Q: What does r2SCAN give for ordered Sn0.5Si0.5O2 (Cmmm)?
A: The calculated band gap is 2.99 eV.

Task: estimate the HSE06 result for YBiO3 (R3c).
Answer: calculated band gap 4.13 eV
Measurements on YBiO3 (defective fluorite-type cubic, Fm-3m) find a smallest direct gap of 3.6 eV (film, spectroscopic ellipsometry and optical transmission).

Task: estimate the HSE12s result for Mg2LaSi2 (P4/mmm).
Answer: calculated band gap 0.00 eV

Q: What does HSE06 give for PbSnSi (Imm2) (keeping the SnGeSi lattice)?
A: The calculated band gap is 0.00 eV.

Q: What does HSE06 give for GaHgCuTe3 (Cm)?
A: The calculated band gap is 0.50 eV.

Task: estimate the r2SCAN+rVV10 result for NbTlKCl6 (P-31c).
Answer: calculated band gap 0.36 eV

Task: estimate the r2SCANh result for Zn12Ge5O24C (P1).
Answer: calculated band gap 3.59 eV

Task: estimate the HSE06 result for InAl3Zn4La4 (Pm) (uniaxial strain ε = -2.25% along [100]).
Answer: calculated band gap 0.00 eV

Task: estimate the HSE06 result for AuLi15 (P-6m2).
Answer: calculated band gap 0.00 eV

Task: estimate the HSE06 result for SrCr10O15 (Cmce).
Answer: calculated band gap 0.89 eV

Q: What does PBEsol+DMFT give for NiPdPt4 (Cmmm)?
A: The calculated band gap is 0.00 eV.

Q: What does HSE03 give for AlNbTaTi (F-43m)?
A: The calculated band gap is 0.00 eV.

Task: estimate the r2SCAN+U result for Mo15Y16O48Te (P-1).
Answer: calculated band gap 1.05 eV

Task: estimate the HSE06 result for MgNiRuZr (F-43m).
Answer: calculated band gap 0.00 eV

Q: What does LAK give for AlAu2Mg (I4/mmm)?
A: The calculated band gap is 0.00 eV.

Q: What does HSE06 give for ZrBaBr6 (C2/m)?
A: The calculated band gap is 3.52 eV.

Q: What does HSE06 give for NaCs2AsBr6 (Fm-3m)?
A: The calculated band gap is 3.19 eV.

Q: What does MS2 give for ordered Ga0.5Al0.5Se (Pnma)?
A: The calculated band gap is 1.41 eV.

Task: estimate the HSE06+D3(BJ) result for HfZrPtS6 (P3m1).
Answer: calculated band gap 0.96 eV

Task: estimate the DD-RSH-CAM with spin-orbit coupling result for ordered Cd0.5Zn0.5S (P-4m2).
Answer: calculated band gap 3.17 eV

Q: What does HSE06 give for Al2GeO5 (Pnnm)?
A: The calculated band gap is 5.70 eV.

Q: What does HSE06 give for PuAgCs2Cl6 (Fm-3m)?
A: The calculated band gap is 3.14 eV.

Task: estimate the r2SCAN result for Cd3Sn2CaO6 (P4mm) (keeping the CaSn2Zn3O6 lattice).
Answer: calculated band gap 0.00 eV

Q: What does HSE06 give for C16H10AgClN4O6 (P-1)?
A: The calculated band gap is 3.50 eV.